PBE gives Li (Fm-3m, No. 225) a directionally averaged linear coefficient of thermal expansion (CTE) at room temperature of 39.61 ppm/K, a macroscopic Grüneisen parameter at room temperature of 0.868, a Cp at room temperature of 23.64 J/(mol K) and a third-law entropy at 298.15 K of 26.59 J/(mol K). In experiments on Li (Im-3m), the Grüneisen parameter is 0.95 (295 K, from measured thermal expansion and compressibility). In experiments on Li (Na type (bcc), Im-3m), the standard entropy is 29.1 J/(mol K) (298 K). In experiments on Li (bcc, Im-3m), the linear thermal expansion coefficient is 47 10⁻⁶/K and the heat capacity is 24.6 J/(mol K) (298 K). PBE predicts that rocksalt NaBr (Fm-3m, No. 225) has a directionally averaged linear coefficient of thermal expansion (CTE) at room temperature of 44.03 ppm/K, a macroscopic Grüneisen parameter at room temperature of 1.751, a Cp at room temperature of 52.14 J/(mol K) and a third-law entropy at 298.15 K of 88.94 J/(mol K). As measured, it has a linear thermal expansion coefficient of 43 10⁻⁶/K (NaCl type), a Grüneisen parameter of 1.56, a heat capacity of 51.38 J/(mol K) (298 K) and a standard entropy of 86.8 J/(mol K) (298 K). PET-OMAD-S (machine-learned potential) gives Zn4Se3O (P-43m, No. 215) a directionally averaged linear coefficient of thermal expansion (CTE) at room temperature of 6.931 ppm/K, a macroscopic Grüneisen parameter at room temperature of 0.810, a Cp at room temperature of 185.52 J/(mol K) and a third-law entropy at 298.15 K of 265.60 J/(mol K). PET-OMAD-S (machine-learned potential) gives rocksalt TaC (Fm-3m, No. 225) a directionally averaged linear coefficient of thermal expansion (CTE) at room temperature of 6.096 ppm/K, a macroscopic Grüneisen parameter at room temperature of 2.019, a Cp at room temperature of 37.08 J/(mol K) and a third-law entropy at 298.15 K of 46.72 J/(mol K). In the lab, TaC (Fm-3m) shows a linear thermal expansion coefficient of 6.46 10⁻⁶/K, a heat capacity of 36.8 J/(mol K) (B1, 298 K) and a standard entropy of 42.28 J/(mol K) (298 K, compiled thermochemical value). PBEsol predicts that cubic BN has a directionally averaged linear coefficient of thermal expansion (CTE) at room temperature of 1.625 ppm/K, a macroscopic Grüneisen parameter at room temperature of 0.824, a Cp at room temperature of 16.228 J/(mol K) and a third-law entropy at 298.15 K of 6.718 J/(mol K). Experiment gives it a linear thermal expansion coefficient of 4.8 10⁻⁶/K (cubic, below 500 C) and a heat capacity of 14.9 J/(mol K) (cubic, 300 K). Experiment gives BN (hexagonal, P63/mmc) a standard entropy of 14.8 J/(mol K) (298 K). PBEsol gives zincblende ZnSe a directionally averaged linear coefficient of thermal expansion (CTE) at room temperature of 7.155 ppm/K, a macroscopic Grüneisen parameter at room temperature of 0.799, a Cp at room temperature of 47.54 J/(mol K) and a third-law entropy at 298.15 K of 72.54 J/(mol K). Experimentally, it has a linear thermal expansion coefficient of 7.7 10⁻⁶/K (Kodak Irtran 4), a Grüneisen parameter of 0 (zincblende, low-temperature limit, from thermal expansion), a heat capacity of 49 J/(mol K) (sphalerite) and a standard entropy of 16.8 cal/(mol K) (298 K). PET-OMAD-S (machine-learned potential) gives B3P2N (Imm2, No. 44) a directionally averaged linear coefficient of thermal expansion (CTE) at room temperature of 3.080 ppm/K, a macroscopic Grüneisen parameter at room temperature of 0.778, a Cp at room temperature of 82.08 J/(mol K) and a third-law entropy at 298.15 K of 52.110 J/(mol K). PET-OMAD-S (machine-learned potential) gives D022 Al3V a directionally averaged linear coefficient of thermal expansion (CTE) at room temperature of 12.43 ppm/K, a macroscopic Grüneisen parameter at room temperature of 1.729, a Cp at room temperature of 88.04 J/(mol K) and a third-law entropy at 298.15 K of 84.96 J/(mol K). PBEsol gives InTe (Fm-3m, No. 225) (under 1.5 GPa pressure) a directionally averaged linear coefficient of thermal expansion (CTE) at room temperature of 16.79 ppm/K, a macroscopic Grüneisen parameter at room temperature of 1.939, a Cp at room temperature of 51.18 J/(mol K) and a third-law entropy at 298.15 K of 97.20 J/(mol K). When InTe (I4/mcm) at ambient pressure is measured, the heat capacity is 50.68 J/(mol K) (298.15 K, adiabatic calorimetry) and the standard entropy is 105.7 J/(mol K) (298 K). PBEsol predicts that zircon-type LuVO4 (I41/amd) has a directionally averaged linear coefficient of thermal expansion (CTE) at room temperature of 3.859 ppm/K, a macroscopic Grüneisen parameter at room temperature of 0.693, a Cp at room temperature of 112.20 J/(mol K) and a third-law entropy at 298.15 K of 122.40 J/(mol K). Experiment gives it a linear thermal expansion coefficient of 6.34 10⁻⁶/K (zircon, 298 to 1273 K, average over axes, high-temperature XRD). PBEsol predicts that Ir3Ru (Pm-3m, No. 221) has a directionally averaged linear coefficient of thermal expansion (CTE) at room temperature of 6.224 ppm/K, a macroscopic Grüneisen parameter at room temperature of 2.445, a Cp at room temperature of 98.76 J/(mol K) and a third-law entropy at 298.15 K of 133.88 J/(mol K). PET-OMAD-S (machine-learned potential) predicts that HgF2 (Fm-3m) has a directionally averaged linear coefficient of thermal expansion (CTE) at room temperature of 23.79 ppm/K, a macroscopic Grüneisen parameter at room temperature of 2.633, a Cp at room temperature of 73.74 J/(mol K) and a third-law entropy at 298.15 K of 107.91 J/(mol K).